Calculated properties

Within r2SCAN meta-GGA, RuPS in P21/c is found to have a valence-band hole effective mass at an angle of 8° to a of 0.37 mₑ, a hole effective mass along b of 1.4 mₑ and a hole effective mass mh* at 8° from the (001) normal of 4.2 mₑ.
Within r2SCAN meta-GGA, Th3P4-type As4U3 in I-43d is found to have a calculated band-gap energy of 0.00 eV. In experiments on As4U3 (I-43d), the band gap is 0 eV (a metal, no gap).
RuIn3 (101) [P4_2/mnm] deposited on CdS (110) [F-43m] was studied in r2SCAN+rVV10, where its work per unit area to separate the interface into two free surfaces equals 1.32 J/m^2, its minimum distance across the interface d_min equals 2.51 Å and its interfacial dipole shift equals -0.29 eV.
orthorhombic AgInS2 was studied in r2SCAN meta-GGA, where its occupied S 3p band centre relative to the VBM equals -2.86 eV.
orthorhombic ErCo(CN)6·4H2O in Cmcm was studied in r2SCAN+rVV10, where its B/G equals 2.79, its longitudinal elastic wave velocity (vl) equals 5.14 km/s, its shear-wave speed cs equals 2.53 km/s, its average sound velocity equals 2.84 km/s, its Debye temperature equals 375 K and its κL,min equals 1.1 W/m-K.
Within r2SCAN with spin–orbit coupling, conduction electrons in orthorhombic RhScSi2 in Pnma (remark: The undoped crystal's own electrons and holes change the coefficient by 10 μV/K or more up to 10²¹ per cm³ at 300 K, up to 10²¹ at 600 K and up to 10²¹ at 900 K, and the second set's often at heavier doping and lower temperature too. Those values, of which some even have their sign reversed, hang on the overlap, and on giving electrons and holes the same relaxation time. HSE06 gives these bands no gap) is found to have a Seebeck coefficient S at T = 600 K and doping concentration 1e+18 cm⁻³ of 6 uV/K, a Seebeck coefficient S at T = 600 K and doping concentration 1e+19 cm⁻³ of 6 uV/K, a Seebeck coefficient S at T = 600 K and doping concentration 1e+20 cm⁻³ of 7 uV/K and a Seebeck coefficient S at T = 600 K and doping concentration 1e+21 cm⁻³ of 10 uV/K.
Within r2SCAN meta-GGA, orthorhombic Ca2Ge2Ni2Rh in Pmma is found to have a small-sphere absorption in water over the 400–700 nm range of 23 μm²/μm³ and a small-sphere absorption in water over the 700–1350 nm range of 5.1 μm²/μm³.
BaIr2In8 in C2/m was studied in r2SCAN meta-GGA, where its CIELAB lightness equals 79, its redness (a*) equals 0.00, its CIELAB yellow-blue coordinate b* equals 2 and its CIELAB chroma C* equals 2.
Within HSE06 hybrid DFT, a neutral Ni-on-Au antisite (10-fold site) in BaNi4Au8 in I4/mmm (26-atom cell) is found to have a D(E) averaged from about 0.4 eV below to about 0.4 eV above EF of 0.445 states/eV per atom.
BaCaAu2P2 in P-3m1 was studied in r2SCAN meta-GGA, where its shear modulus μ equals 39.4 GPa, its Young's modulus equals 99.8 GPa, its ν equals 0.26, its density ρ equals 7.58 g cm⁻³, its bulk modulus equals 68.1 GPa and its universal anisotropy equals 0.52.
Within r2SCAN+rVV10 and r2SCAN, tetragonal BaPdTe in I4_1md (remark: signs depend on the cell's orientation) is found to have a piezo coefficient d15 of 11.7 pC/N, a piezo coefficient d31 of 3.5 pC/N and a piezo coefficient d33 of -6.3 pC/N.
orthorhombic Cu3NbS2Se2 in Cmm2 (at 600 K) was studied in r2SCAN meta-GGA, where its a-axis lattice thermal conductivity equals 2.4 W/m-K, its lattice thermal conductivity along [010] equals 2.3 W/m-K and its κL,c equals 2.4 W/m-K.
orthorhombic Ba2KNpO5 in Immm was studied in r2SCAN meta-GGA, where its hull distance equals 41 meV per atom, its E_coh equals 5.54 eV atom⁻¹, its density ρ equals 5.95 g cm⁻³ and its formation energy per atom including spin-orbit coupling equals -2.949 eV atom⁻¹.
SrVO3 in P21/m was studied in DFT (PBEsol), where its bulk modulus equals 83 GPa.
Sr2AgZn4Ga3 in P-4m2 was studied in r2SCAN meta-GGA, where its heat of formation equals -0.35 eV atom⁻¹.
Within TM, tetragonal SSiU in P4/nmm (+1.6% biaxial strain in the (001) plane) is found to have a D(E) averaged from about 0.2 eV below to about 0.2 eV above EF of 1.230 states/eV per atom, a spin polarisation of the electronic states near the Fermi level of 70.84 %, a max. atomic spin moment ms of 1.743 μB, an E(ε) − E(0) of 9.077 meV per atom and a mean biaxial stress (tension positive) of 4.744 GPa.
tetragonal AuNScZr2 in P4/mmm was studied in r2SCAN meta-GGA, where its average Bader volume of Sc equals 10.8 Å³, its average Bader volume of Zr equals 14.7 Å³, its average Bader volume of Au equals 33.5 Å³ and its average Bader volume of N equals 12.5 Å³.
Within r2SCAN+rVV10, orthorhombic AlMnSe5Sr2 in Cmc2_1 is found to have a resistivity–mean free path product along the worst axis of 76.4 ×10⁻¹⁶ Ω m² and a transport spin polarization of 100 %.
Within r2SCAN meta-GGA, tetragonal CoNiPt2 in P4/mmm is found to have a bulk modulus of 226 GPa.
ZrAg2 in Cmcm was studied in r2SCAN meta-GGA, where its plasma frequency equals 3.15 eV, its vF,rms equals 5.08 ×10⁵ m/s, its figure of merit ρ0λ equals 25.8 ×10⁻¹⁶ Ω m², its minimum plasma frequency equals 2.34 eV, its ωp,max equals 4.12 eV and its figure of merit ρλ along the optimal transport axis equals 15.8 ×10⁻¹⁶ Ω m².
Gd2HfO5 in C2/c was studied in r2SCAN and HSE06, where its strongest IR peak position equals 331 cm⁻¹, its infrared intensity IIR of the strongest IR-active phonon equals 1406 km/mol, its total IR intensity equals 8014 km/mol and its highest infrared-active longitudinal optical mode frequency equals 691 cm⁻¹.
Within DFT (PBEsol), monoclinic BiCs2LaTe4 in P2/m is found to have a lowest optical phonon frequency at Γ (imaginary shown as negative) of 28.92 cm⁻¹, an average electronic part of the relative permittivity of 8.199 and a n∞ (orientational average) of 2.864.
Within r2SCAN meta-GGA, rhombohedral CTc4 in R-3m is found to have a cell volume per atom of 12.5 Å3/atom.
Within r2SCAN meta-GGA, MgIn3Sn4 in P4/mmm (remark: elastically unstable) is found to have a density ρ of 6.73 g cm⁻³.